At the r2SCAN level, Al6Ag2Pd (No. 71) (remark: metallic, and in good metals electrons carry most of the heat) shows a B/G of 2.87, a longitudinal acoustic velocity of 5.45 km s⁻¹, a vt of 2.66 km s⁻¹, an average elastic wave velocity vm of 2.99 km s⁻¹, a ΘD of 340 K and a minimum lattice thermal conductivity of 0.87 W/m-K.
At the r2SCAN level, HfNiCsS3 (No. 2) shows a shortest Ni–S bond length of 2.27 Å, a shortest Hf–S bond length of 2.48 Å and a shortest Cs–S bond length of 3.47 Å.
At the r2SCAN+rVV10 level, PdSiS3 (C2/m) shows a lattice vibrational free energy at 50 K of 51 meV/atom, a lattice vibrational free energy at 100 K of 48 meV/atom, a lattice vibrational free energy at 200 K of 36 meV/atom, a lattice vibrational free energy at 298 K of 14 meV/atom, a lattice vibrational free energy at 600 K of -91 meV/atom and a lattice vibrational free energy at 1000 K of -288 meV/atom.
According to r2SCAN+rVV10, a random alloy of Sn(S1−xTex)2 (x = 0.2595) (No. 164) has an energy of mixing of 33.5 meV/atom, an Ω (regular solution model) of 0.261 eV per shared site, a ρ_calc of 4.93 g/cc and a relative volume deviation from Vegard's law of 3.3 %.
At the rev-vdW-DF2 level, a sheet of PtSe2 (No. 166) (2 layers) shows a cleavage energy of 0.31 J m⁻².
According to r2SCAN+rVV10, tetragonal Cr5B3(001)/orthorhombic strontium bismuth tantalate (100) (remark: this method failed a lab check: work of separation) has an interface separation energy of 3.61 J m⁻².
According to M06, Na3PS4 (No. 31) has a theoretical smallest valence-to-conduction band gap at the same k-point of 4.485 eV. As measured, Na3PS4 (P-421c) has a band gap of 4.05 eV (powder, UV-vis diffuse reflectance).
At the r2SCAN level, Zr4HfN5 (No. 87) shows a theoretical fundamental gap including spin–orbit effects of 0.00 eV.
According to r2SCAN+rVV10, RbKS2 (P-62m) has a volume of 31.9 Å3/atom.
According to r2SCAN+SOC, SnCrZnS4 (No. 74) has a magnetocrystalline anisotropy coefficient of 0.062 MJ/m³, an anisotropy energy E_ani of 0.054 meV per magnetic atom, an anisotropy field of 0.68 T, a magnetic hardness parameter κ of 1.22, an upper limit of the energy product of 10 kJ/m³ and a magnetization due to electron spin of 0.23 T.
According to r2SCAN+rVV10, ScAs3S6 (No. 11) has a me* of 0.47 m₀.
At the r2SCAN+U level, SnTiMnO6 (No. 102) shows a dE_g/dP of 28.2 meV/GPa, a theoretical band-gap deformation potential dE_g/d ln V of -6.31 eV, a theoretical V(∂Eg^dir/∂V) of -6.31 eV, a logarithmic volume derivative of the magnetic moment of 0.56 and a bulk modulus of 224 GPa.
According to r2SCAN+rVV10, R-3c Ni3C(01-12) on P41212 TeO2(101) (remark: this method failed a lab check: work of separation) has an interface separation energy of 1.70 J m⁻².
At the r2SCAN level, MgCdSi2P4 (I-4) shows a phonon cutoff frequency of 512 cm^-1, a highest LO phonon frequency at Γ of 512 cm^-1, an average phonon frequency of 281 cm^-1, a ΘD from the first moment of the phonon DOS of 539 K, a largest phonon band gap of 51 cm^-1 and a zero-point vibrational energy (ZPVE) of 52.2 meV/atom.
According to r2SCAN, VCaF7 (No. 11) has an elastic constant C46 of -4.5 GPa.
According to r2SCAN, PbFrF3 (No. 161) has a hole effective mass in the ab plane of 0.59 m₀ and an effective mass of holes in the c direction of 0.58 m₀.
At the DD-r2SCANH with spin-orbit coupling level, Al4SrO7 (No. 15) shows an excess of the smallest direct bandgap over the fundamental bandgap at the DD-r2SCANH level of 0.00 eV.
At the r2SCAN+rVV10 with HSE06 band edges level, substitutional Cr on the Mg site in Cd4MgTe5 (No. 160) (in the growth that favours it most) shows an energy of formation for net charge +1 with the electron chemical potential at the VBM of 0.58 eV, an energy of formation for net charge 0 with the electron chemical potential at the VBM of 0.92 eV and an energy of formation for net charge -1 with the electron chemical potential at the VBM of 2.25 eV.
At the r2SCAN level, Mn2Ba2CsH11 (No. 139) shows a wavelength of the reflectance dip of 480 nm and a reflectance R(λ_dip) of 8 %.
According to r2SCAN with HSE06 band edges, a missing Al atom in Al3InP4 (No. 215) (in the growth that favours it most) has an energy of formation for net charge -3 with the electron chemical potential at the VBM of 7.78 eV.
According to r2SCAN, Hf3PrF15 (No. 160) (remark: 4f levels left out) has an energy above the hull (EAH) of 17 meV/atom, a ρ_calc of 5.95 g/cc and a formation energy with SOC of -4.123 eV atom⁻¹.
At the PBEsol level, Zn2As3Br (C2/c) shows a heat of formation of -0.31 eV atom⁻¹.
According to AMSET without the carriers' screening of phonons (r2SCAN's bands fitted to HSE06's, with spin-orbit coupling), monoclinic BaBiO3 (C2/m) (temperature: 900, bands: hse06, carriers: holes, doping: 19) has a Seebeck coefficient calculated with AMSET at 900 K and a hole concentration of 10¹⁹ cm⁻³ of 292 μV K⁻¹, a p-type PF_max (AMSET, 900 K) of 19.6 μW/(cm K²), a maximum p-type power factor along the best axis at 900 K from AMSET of 20.6 μW/(cm K²), an AMSET peak σS² along the most favorable axis divided by σS² along the least favorable axis at equal p-type doping and 900 K of 1.1 and a peak p-type ZT at 900 K with an assumed lattice thermal conductivity of 1.03.
At the r2SCAN+rVV10 level, CdHgCl2 (No. 166) shows an electron DOS mass mde of 0.41 m₀, an electron effective density of states (Nc) at room temperature of 6.5e+18 cm⁻³, an energy of the next conduction band above the lowest one of 2.41 eV, a valence-band hole effective mass of 0.85 m₀, a hole DOS effective mass of 2.9 m₀ and an effective valence band density of states (300 K) of 1.2e+20 cm⁻³.